Calculated properties

According to Stillinger-Weber (force field), Cd7HgSe8 (P3m1) has a bulk modulus B of 53 GPa. According to PBEsol, GaAl3As3Bi (R3m) has a bulk modulus B of 62 GPa. According to r²SCAN+rVV10, Bi4GeTe7 (P-3m1) has a bulk modulus B of 32 GPa. At the PET-OMat-S (machine-learned potential) level, CaIr2Pb7 (I4/mmm) (same cell size and shape as CaIr2In7) shows a bulk modulus B of 111 GPa. According to optB88-vdW, monoclinic magnesium tungstate has a bulk modulus B of 142 GPa. Experiment gives it a bulk modulus of 144 GPa (single crystal, high-pressure single-crystal diffraction of Macavei and Schulz). At the r²SCAN level, RbSeO2F (Pnma) shows a bulk modulus B of 16 GPa. According to PBEsol, ordered HgS0.8Se0.2 (I4/mmm) has a bulk modulus B of 78 GPa. According to r²SCAN, ordered Hf0.5Zr0.5RhBi (Pm) has a bulk modulus B of 136 GPa. At the r²SCAN level, Y3Sb5O12 (I-43m) shows a bulk modulus B of 72 GPa. At the PET-OMAD-S (machine-learned potential) level, Ta2BP (P63/mmc) shows a bulk modulus B of 216 GPa. According to r²SCAN+rVV10, Bi3Te2Se2 (C2/m) has a bulk modulus B of 34 GPa. At the r²SCAN level, Er3GaS6 (Cmc21) shows a bulk modulus B of 73 GPa. At the r²SCAN level, UNi2 (P63/mmc) shows a bulk modulus B of 147 GPa. According to r²SCAN, CaCe2N3 (P63/mmc) has a bulk modulus B of 121 GPa. According to r²SCAN+rVV10, BiNiTe (P3m1) has a bulk modulus B of 52 GPa. According to r²SCAN, Ti4IrCu (P4/mmm) has a bulk modulus B of 158 GPa. According to r²SCAN, Cs2Ca2Be3F12 (P213) has a bulk modulus B of 30 GPa. According to PBEsol, ordered Cs2Sr2As0.5P0.5Bi (I4mm) has a bulk modulus B of 17 GPa. According to r²SCAN, Nb2MoSb (Ama2) has a bulk modulus B of 200 GPa. According to r²SCAN+rVV10, Bi2ZnTiO6 (Cm) has a bulk modulus B of 81 GPa. According to PET-OMat-S+D3(BJ) (machine-learned potential), ordered Li3As0.5Sb0.5 (P-6m2) has a bulk modulus B of 36 GPa. According to r²SCAN, Rb2Ti4H3F21 (P-1) has a bulk modulus B of 12 GPa. At the r²SCAN level, Mg2Ni3Ge (P63/mmc) shows a bulk modulus B of 132 GPa. According to PET-OMat-S (machine-learned potential), EuCu2Al (C2/m) has a bulk modulus B of 58 GPa. According to HSE06, Ca4PCl5 (C2/m) has a bulk modulus B of 22 GPa. According to r²SCAN, Ge2SbO6 (C2/c) has a bulk modulus B of 59 GPa. According to r²SCAN, Nb8CoSi3 (P4/mcc) has a bulk modulus B of 201 GPa. At the r²SCAN level, Pd3Cu2 (P4/mmm) shows a bulk modulus B of 176 GPa. At the r²SCAN+U level, Ba2VO(PO4)2 (C2/c) shows a bulk modulus B of 58 GPa. According to r²SCAN, KCo2As2 (I4/mmm) has a bulk modulus B of 54 GPa. According to r²SCAN, cubic antiperovskite Mg3SbN has a bulk modulus B of 86 GPa. At the EAM (force field) level, CuAuAg4 (C2/m) shows a bulk modulus B of 119 GPa.